Calculated properties

1. RbPbPS4 (space group P212121): DFT-HSE06 calculated min. direct gap 3.38 eV, calculated band gap in the presence of spin-orbit coupling 2.93 eV
2. lithium niobium oxide Li7NbO6 (space group R3, no. 146): r2SCANh calculated min. direct gap 5.42 eV, calculated density 3.11 g cm⁻³, energy above the convex hull of competing phases 40 meV atom⁻¹
3. MnNBr (space group Pmmn): DFT-HSE06 calculated min. direct gap 0.80 eV
4. LiNp2Cl11 (space group Ibam): r2SCAN+rVV10 calculated min. direct gap 1.10 eV, calculated band gap in the presence of spin-orbit coupling 0.91 eV
5. strontium gallium phosphide SrGa2P2 (space group P63/mmc, no. 194): DFT-HSE06 calculated min. direct gap 1.16 eV
6. silver magnesium fluoride Ag2Mg3F8 (space group C2/m, no. 12): DFT-HSE06 calculated min. direct gap 4.62 eV, calculated band gap in the presence of spin-orbit coupling 4.45 eV, calculated lowest direct energy gap with spin–orbit effects 4.52 eV
7. C12H8CdN8 (space group C2/c): DFT-HSE06 calculated min. direct gap 3.34 eV, calculated band gap in the presence of spin-orbit coupling 3.32 eV
8. rubidium strontium ruthenium oxide RbSr2RuO5 (space group Immm, no. 71): DFT-HSE06 calculated min. direct gap 2.83 eV
9. calcium zinc hafnium sulfide Ca2ZnHfS5 (space group Cmc21, no. 36): DFT-HSE06 calculated min. direct gap 2.05 eV, calculated band gap in the presence of spin-orbit coupling 1.95 eV, calculated lowest direct energy gap with spin–orbit effects 2.04 eV
10. BaAl(BO3)F2 (space group P-62c): GW (G₀W₀@r2SCAN) calculated min. direct gap 10.03 eV, spectral weight of the quasiparticle peak at the VBM 0.81, Z_CBM 0.87, calculated band gap in the presence of spin-orbit coupling 9.93 eV, calculated lowest direct energy gap with spin–orbit effects 10.02 eV; vs measured: optical gap 7.52 eV (UV absorption edge)
11. ordered Mg0.2Hg0.8Te (space group I-4, no. 82): DFT-HSE06 calculated min. direct gap 0.58 eV
12. serpentine Co3Si2O5(OH)4 (space group P31m, no. 157): DFT-HSE06 calculated min. direct gap 4.05 eV
13. Ca2LaCuF8 (space group I4/mmm): DFT-HSE06 calculated min. direct gap 4.02 eV
14. sodium magnesium fluoride Na2MgF4 (space group Pbam, no. 55): DFT-HSE06 calculated min. direct gap 8.84 eV, calculated band gap in the presence of spin-orbit coupling 8.84 eV
15. Ga3SiB2O8(BO3) (space group P1, no. 1), ISPIN = 1: DFT-r2SCAN calculated min. direct gap 4.28 eV
16. elpasolite Cs2NaSmF6: DFT-HSE06 (remark: 4f levels left out) calculated min. direct gap 9.11 eV
17. cesium antimonide Cs2Sb (space group Pnma, no. 62), using the r2SCAN-rVV10 relaxed structure: CAM-B3LYP calculated min. direct gap 3.31 eV
18. Ba4Te3F2 (space group C2/m): DFT-HSE06 calculated min. direct gap 2.56 eV, calculated band gap in the presence of spin-orbit coupling 2.25 eV, calculated lowest direct energy gap with spin–orbit effects 2.41 eV
19. BaCdZn2F8 (space group P-1): DFT-HSE06 calculated min. direct gap 6.35 eV, calculated band gap in the presence of spin-orbit coupling 6.09 eV
20. barium zinc oxide BaZnO2 (space group P3121, no. 152): DFT-HSE06 calculated min. direct gap 4.00 eV
21. BN (space group Pm, no. 6), ISPIN = 1: DFT-HSE06 calculated min. direct gap 2.48 eV, calculated density 2.19 g cm⁻³; vs measured: BN (cubic, zincblende, F-43m): density 3.48 g/cm³ (theoretical density); BN (hexagonal (layered), P63/mmc): smallest direct gap 6.42 eV (film, 300 K, photocurrent excitation spectroscopy)
22. C32H28Ag2F2N2O4 (space group P-1, no. 2): DFT-HSE06 calculated min. direct gap 3.70 eV, calculated band gap in the presence of spin-orbit coupling 3.61 eV
23. barium palladium arsenide BaPd4As6 (space group C2/c, no. 15): DFT-HSE06 calculated min. direct gap 0.22 eV, calculated band gap in the presence of spin-orbit coupling 0.16 eV, calculated lowest direct energy gap with spin–orbit effects 0.22 eV
24. CsAs3O8 (space group P-3, no. 147): DFT-HSE06 calculated min. direct gap 4.88 eV, calculated band gap in the presence of spin-orbit coupling 4.71 eV, calculated density 4.17 g cm⁻³, energy above the convex hull of competing phases 24 meV atom⁻¹